Simulation summary

Compound	Space group	Functional	Estimated Stokes shift of Ce³⁺ [eV]	Estimated width of each of Ce³⁺'s two emission bands at 300 K [meV]
LiLaAlPN4	#82	an estimate of Ce³⁺'s light (PBEsol ΔSCF and a learned potential's force constants)	0.20	186
CaLa5Si12ON21	#1	an estimate of Ce³⁺'s light (r²SCAN+U ΔSCF and a learned potential's force constants)	0.43	280
CaAl2ON2	#36	an estimate of Ce³⁺'s light (r²SCAN+U ΔSCF and a learned potential's force constants)	0.40	259
Li2CaMgAl2N4	#2	an estimate of Ce³⁺'s light (PBEsol ΔSCF and a learned potential's force constants)	0.21	200
Li2BaS2	#164	an estimate of Ce³⁺'s light (PBEsol ΔSCF and a learned potential's force constants)	0.26	200
La2SiO5 (lanthanum oxyorthosilicate)	#14	an estimate of Ce³⁺'s light (PBEsol ΔSCF and a learned potential's force constants)	0.14	153